Computed values

[r2SCAN] LuIrSn (P-62m): mean interband ε2 from 800 to 2500 nm = 23
[HSE06] TlBiP2S6 (P21): theoretical least direct gap = 2.71 eV, theoretical band gap with spin-orbit coupling = 1.88 eV, theoretical least direct gap with spin-orbit coupling = 2.05 eV [lab value: band gap = 1.81 eV (optical)]